triclinic TlBi23Al8O48 (P1, no. 1)
functional: r2SCANh
volume: 15.4 Å³ per atom

CuPdZr2F11 (C2/m)
functional: r²SCAN
field gradient Vzz (Cu): -0.45 ×10²¹ V/m²
field gradient's asymmetry (Cu): 0.10
quadrupole coupling size (Cu): 2.41 MHz
highest NQR line (Cu): 1.21 MHz
field gradient Vzz (Zr): 8.62 ×10²¹ V/m²
field gradient's asymmetry (Zr): 0.06

orthorhombic bismuth antimonate (Cmcm, no. 63)
functional: r²SCAN
volume: 13.7 Å³ per atom
observed: BiSbO4 (C2/c): volume 12.86 Å³/atom (293 K, diffraction)

Na4CoTeO6 (P2/c), at 300 K
functional: r2SCAN+U
median free path (heat carriers): 30 nm
median speed (heat carriers): 3.4 km/s
median lifetime (heat carriers): 7.6 ps

hexagonal TiCo3B2 (P6/mmm, no. 191)
functional: r²SCAN
electrons per atom (filled shells, Ti 3d): 2.8
band centre from the Fermi level (filled shells, Ti 3d): -2.19 eV
electrons per atom (filled shells, Co 3d): 7.9
band centre from the Fermi level (filled shells, Co 3d): -2.45 eV
electrons per atom (filled shells, B 2p): 2.7
band centre from the Fermi level (filled shells, B 2p): -4.58 eV

orthorhombic HfTiIr (Imma, no. 74)
functional: r²SCAN
shear modulus: 88 GPa
Young's modulus: 229 GPa

NaCl-type dysprosium antimonide, valence-band holes
functional: HSE
Seebeck coefficient at 300 K (doping 1e+18 per cm³): -4 μV/K
Seebeck coefficient at 300 K (doping 1e+19 per cm³): -4 μV/K
Seebeck coefficient at 300 K (doping 1e+20 per cm³): -4 μV/K
Seebeck coefficient at 300 K (doping 1e+21 per cm³): 4 μV/K

amorphous SiO2/largely crystalline HfO2 with a layer of Nd-U oxide containing 50% Nd and 50% U at a coverage of 3.6×10¹⁴ cations/cm²
functional: r²SCAN
remark: a learned potential made the glass; this method failed its lab check
threshold shift: -0.228 V
added thickness: 1.720 Å
energy per cation from its crystalline oxide: -0.171 eV

orthorhombic Ca2Ir2GaAl (Ibam, no. 72)
functional: r²SCAN
mean Bader basin volume (Ca): 14.5 Å³
mean Bader basin volume (Ir): 36.1 Å³
mean Bader basin volume (Ga): 14.0 Å³
mean Bader basin volume (Al): 6.5 Å³

rhombohedral SrCu4As2 (R-3m, no. 166), conduction-band electrons
functional: r2SCAN with spin–orbit coupling
remark: The undoped crystal's own electrons and holes change the coefficient by 10 μV/K or more up to 10²¹ per cm³ at 300 K, up to 10²¹ at 600 K and up to 10²¹ at 900 K, and the second set's often at heavier doping and lower temperature too. Those values hang on the overlap, and on giving electrons and holes the same relaxation time. r2SCAN can close a real gap. HSE06 gives these bands no gap
Seebeck coefficient at 300 K (doping 1e+18 per cm³): -13 μV/K
Seebeck coefficient at 300 K (doping 1e+19 per cm³): -13 μV/K
Seebeck coefficient at 300 K (doping 1e+20 per cm³): -13 μV/K
Seebeck coefficient at 300 K (doping 1e+21 per cm³): -9 μV/K

orthorhombic TiNbAl (Pnma, no. 62)
functional: r²SCAN
permittivity at 633 nm (ε1): 3.6
permittivity at 633 nm (ε2): 28

monoclinic Cu3Ga3Te4Se2 (C2, no. 5)
functional: r2SCAN's bands fitted to HSE06's (with spin-orbit coupling)
band gap of the bands used, in HSE06 with spin-orbit coupling: 1.12 eV

monoclinic Na2CaPd2O6 (C2/m, no. 12)
functional: r²SCAN
nearest neighbours (Pd–O): 2.02 Å
nearest neighbours (Ca–O): 2.25 Å
nearest neighbours (Na–O): 2.31 Å

triclinic In7As2Sb5 (P1, no. 1), Ga-on-In substitution (site 1 of 7), 1 in every 14 substituted
functional: HSE
substitution energy: -0.05 eV

film of tetragonal CaWO4(001) on orthorhombic ZnAs(100)
functional: r2SCAN+rVV10
work of separation: 0.480 J/m²
shortest distance across: 2.11 Å
interface dipole: -0.401 eV

LaAg4Ga2 (Cmmm)
functional: r²SCAN
quadrupole coupling size (Ga): 8.24 MHz
highest NQR line (Ga): 4.13 MHz

ZnAl2HfN4 (I-42m)
functional: BEEF-vdW
bulk modulus: 166 GPa

cubic HfAuZn2 (F-43m, no. 216), same cell size and shape as HfPdZn2
functional: TM
density of states within about 0.2 eV of the Fermi level: 0.311 states/eV per atom
mean Fermi velocity: 7.318 10⁵ m/s

tetragonal Li3ReO4 (I-42m, no. 121)
functional: evGW0@r2SCAN
calculated smallest direct gap: 3.061 eV

tetragonal V2Ni9Cu (P4/mmm, no. 123)
functional: r²SCAN
quadrupole coupling size (Cu): 2.10 MHz
highest NQR line (Cu): 1.05 MHz

film of hexagonal WC(11-20) on cubic Cu(110), coincidence cell 4
functional: r2SCAN+rVV10
work of separation: 3.40 J/m²
shortest distance across: 1.94 Å
contact potential: 0.245 eV

orthorhombic La2Pt3Au4 (Fmmm, no. 69)
functional: r²SCAN
nearest neighbours (Pt–Pt): 2.71 Å
nearest neighbours (Au–Au): 2.75 Å
nearest neighbours (La–Au): 3.17 Å

rhombohedral MgCd2ZnTe4 (R3m, no. 160)
functional: TASK
mean electron effective mass: 0.16 electron masses

monoclinic NiGa2CrO6 (C2/c, no. 15), temperature: 300 K
functional: r2SCAN+U
frequency below which heat is carried in 100 nm grains (50%): 97 cm-1
frequency below which heat is carried in 100 nm grains (90%): 231 cm-1

tetragonal MnNi (P4/mmm, no. 123)
functional: revPBE+D3
spin moment of Mn: 2.99 μB
spin moment of Ni: 0.00 μB
observed: MnNi (tetragonal, P4/mmm): ordered moment 4 μB (for Mn, 0 K)

orthorhombic Y3Zn8 (Immm, no. 71)
functional: r²SCAN
unscreened plasma energy of free electrons: 5.18 eV
least unscreened plasma energy over polarisations: 4.63 eV
lowest plasmon: 12.97 eV
plasmonic quality −ε1/ε2 at 633 nm: 1.0
sunlight absorbed by an opaque piece: 34 %
daylight through a 10 nm film: 48 %

tetragonal LaIrSiN (P4/nmm, no. 129)
functional: r²SCAN
colour CIELAB (L*): 62
colour CIELAB (a*): 2
colour CIELAB (b*): -7
colour CIELAB (C*): 7

hexagonal Fe6ZnGe (P-6m2, no. 187)
functional: r²SCAN
volume: 12.2 Å³ per atom

NiPdAuZn (F-43m)
functional: r²SCAN
states at Fermi level with spin-orbit coupling: 0.51 per eV per atom

Sc6RuIn3 (P21/m), 99Ru Mössbauer spectrum
functional: r²SCAN
isomer shift against Ru metal (Ru): 0.01 mm/s
quadrupole coupling (Ru): -0.60 mm/s
field gradient Vzz (Ru): -7.78 ×10²¹ V/m²
field gradient's asymmetry (Ru): 0.60

orthorhombic Cu2CdHfSe2Te2 (Fmm2, no. 42), biaxially strained by -0.5% in the (001) plane
functional: SevenNet-0 (machine-learned potential)
volume: 27.8 Å³ per atom

orthorhombic RbAgThSe3 (Cmcm, no. 63), temperature: 300 K
functional: r2SCAN+rVV10
frequency below which heat is carried in 100 nm grains (50%): 38 cm-1
frequency below which heat is carried in 100 nm grains (90%): 90 cm-1